Calculated properties

We ran r2SCAN on Ga1 In1 Mg5 in P4/mmm, tetragonal and found that its electronic density of states at the Fermi level N(E_F) is 0.30 per eV per atom.
We ran r2SCAN on fcc Ac and found that its upper limit of the phonon spectrum is 64 cm-1, its average phonon frequency is 46 cm-1, its θ_D (from mean phonon frequency) is 88 K, its largest phonon band gap is 0 cm-1, its E_ZPE is 8.5 meV per atom and its constant-volume specific heat capacity at 298 K is 0.109 J/g·K.
We ran r²SCAN + spin-orbit coupling on conduction electrons in Ca1 O3 Sn1 in R-3, rhombohedral and found that its Seebeck coefficient α for a doping density of 1e+18/cm³ at 600 K is -464 uV/K, its Seebeck coefficient α for a doping density of 1e+19/cm³ at 600 K is -270 uV/K and its Seebeck coefficient α for a doping density of 1e+20/cm³ at 600 K is -104 uV/K.
Measurements on S2 Si1 (I-42d) find a volume of 21.34 Å³/atom (diffraction). We ran rVV10 on S2 Si1 in P21/c, monoclinic and found that its V/N is 24 A^3/atom.
When Ag1 Ni1 Sc2 in P4/mmm, tetragonal is calculated with r2SCAN, the V_zz(Sc) is -0.02 ×10²¹ V/m², the V_zz(Ni) is 0.55 ×10²¹ V/m², the electric field gradient asymmetry η at the nickel nucleus is 0.00, the Ni quadrupolar coupling magnitude is 2.16 MHz, the max. NQR freq. (Ni) is 1.08 MHz and the V_zz(Ag) is -2.09 ×10²¹ V/m².
When quadruple perovskite DyCu3Fe4O12 is calculated with r²SCAN+U, the electric field gradient asymmetry η at the iron nucleus is 0.00, the V_zz(O) is 8.30 ×10²¹ V/m², the electric field gradient asymmetry η at the oxygen nucleus is 0.95, the O quadrupolar coupling magnitude is 5.14 MHz and the max. NQR freq. (O) is 1.37 MHz.
When Bi2 S4 Sn1 in Pnma, orthorhombic is calculated with Meep, on r²SCAN with the gap of HSE06, the ER of the wire-grid polarizer (WGP) at 365 nm is 64.4 dB and the 365 nm transmittance as a wire-grid polarizer is 57 %.
When Au1 Hf2 W1 in P4/mmm, tetragonal is calculated with r2SCAN, the CIELAB lightness L* is 74, the CIELAB a* is -1, the CIELAB yellow-blue coordinate b* is -4 and the CIELAB chroma C* is 4.
We ran LDA on Sb2 Si1 Te4 in R-3m, rhombohedral and found that its theoretical band-gap energy is 0.2 eV.
When Ga substituting for Ti in CsNaTiO3 in Cmcm (1 in 8) is calculated with PBEsol, the cell spin magnetic moment is 1 Bohr magnetons and the largest atomic spin magnetic moment is 0.350 Bohr magnetons.
When BaCrN2 in I-42d is calculated with r2SCAN, the formation energy from the elements is -0.8 eV/atom.
Measurements on Ti (P63/mmc) find a bulk modulus of 109.4 GPa (isothermal, piston-cylinder compression). We ran rev-vdW-DF2 on alpha-Ti and found that its bulk modulus is 117 GPa.